Simulation summary

Formula & Space group & System & Method & Remark & Result & observed \\
\hline
TaNb & Fd-3m & - & DFT-PBEsol & - & lowest zone-center optical phonon frequency (negative if imaginary) 145.6 cm-1; λ_e-ph 1.078; electron mean free path (EMFP) at 300 K 3.130 nm & TaNb (alloy, Im-3m): electron–phonon coupling constant 0.708 (by McMillan's formula) \\
film of SiGe(110) on ZnGeAs2(110) & - & - & r2SCAN+rVV10 with dielectric-dependent hybrid r2SCAN band edges & not checked against measurements & valence band offset ΔE_v (positive if lower in ZnGeAs2) 0.17 eV; conduction band offset ΔE_c (positive if lower in ZnGeAs2) 0.21 eV & - \\
tetragonal CuWTi2 & P4/mmm & - & DFT (r2SCAN) & - & density of electronic states g(E) within roughly 0.2 eV on either side of the Fermi level 0.941 states/eV per atom; average Fermi velocity 3.494 10⁵ m/s; Hill shear modulus 56.03 GPa; Young's modulus E in the Hill approximation 150.5 GPa; single-crystal elastic constant C11 236.7 GPa; single-crystal elastic constant C12 152.1 GPa & - \\
orthorhombic Rh5Nb & Cmmm & +1.2% (001) biaxial strain & DFT-PBEsol & - & V/N 14.2 Å^3/atom & - \\
tetragonal MnBa3O5 & I4/mcm & - & r2SCAN+U & - & B_0 79 GPa & - \\
tetragonal Sn4AuTe5 & I4/mmm & - & r2SCAN+rVV10 & - & imaginary dielectric function ε_2 (interband only) at 0.5 eV 25; imaginary dielectric function ε_2 (interband only) at 0.75 eV 21; imaginary dielectric function ε_2 (interband only) at 1 eV 33; imaginary dielectric function ε_2 (interband only) at 1.25 eV 62; imaginary dielectric function ε_2 (interband only) at 1.5 eV 63; imaginary dielectric function ε_2 (interband only) at 2 eV 38 & - \\
monoclinic C12H22ClNO4 & P21 & - & r2SCAN+rVV10 & - & 44 component of the elastic stiffness tensor in Voigt notation 9.9 GPa; 55 component of the elastic stiffness tensor in Voigt notation 6.7 GPa; 66 component of the elastic stiffness tensor in Voigt notation 8.6 GPa; 15 component of the elastic stiffness tensor in Voigt notation -0.2 GPa; 25 component of the elastic stiffness tensor in Voigt notation 0.5 GPa; 35 component of the elastic stiffness tensor in Voigt notation -1.7 GPa & - \\
rhombohedral Ti2LaNaO6 & R3 & - & DFT (r2SCAN) & - & ΔE_hull 23 meV atom⁻¹; E_coh per atom 6.46 eV per atom; crystallographic density D_x 5.08 g/cm³ & - \\
cubic Lu2SrO4 & Fd-3m & temperature: 300 & Boltzmann equation in PET-MAD, on a structure that the potential relaxed and DFT didn't & - & wave-like tunneling fraction of κ_L at 300 K from the Boltzmann transport equation with a machine learning potential 4.49 %; fractional four-phonon scattering rate Γ_4/Γ_tot of heat-carrying phonons at 300 K from the Boltzmann transport equation (BTE) using an ML interatomic potential 3.8 %; mean free path above which phonons carry half of the heat at 300 K (Boltzmann transport, machine-learned potential) 87.9 nm; κ_ph(300 K) along a from Boltzmann transport with a machine-learned force field 10.20 W/(m·K); MLIP-based phonon thermal conductivity in the b direction at 300 K from Boltzmann transport theory 10.20 W/(m·K); lattice thermal conductivity κ_L in the c direction at 300 K from the phonon BTE with a machine learning interatomic potential 10.20 W/(m·K) & - \\
Sr4MgZn2 & R-3m & - & DFT (r2SCAN) & - & average interband dielectric loss factor ε″ over the 800–2500 nm band 34 & - \\
Ni3Pt4Cu & P4/mmm & - & DFT-PBEsol & - & B_0 245 GPa & - \\
triclinic C14H19BF2O3 & P-1 & - & r2SCAN+rVV10 & - & mean atoms-in-molecules (AIM) basin volume for C 7.8 Å³; mean atoms-in-molecules (AIM) basin volume for H 6.7 Å³; mean atoms-in-molecules (AIM) basin volume for B 1.1 Å³; mean atoms-in-molecules (AIM) basin volume for O 14.2 Å³; mean atoms-in-molecules (AIM) basin volume for F 15.6 Å³ & - \\